Calculated properties

- BaInI3 (Pnma): an estimate of Ce³⁺'s light (PBEsol ΔSCF and a learned potential's force constants) estimated Stokes shift of the Ce³⁺ emission 0.28 eV, estimated bandwidth of each component of the Ce³⁺ emission doublet at room temperature 200 meV
- Sr2OI2 (Ibam): an estimate of Ce³⁺'s light (PBEsol ΔSCF and a learned potential's force constants) estimated Stokes shift of the Ce³⁺ emission 0.29 eV, estimated bandwidth of each component of the Ce³⁺ emission doublet at room temperature 214 meV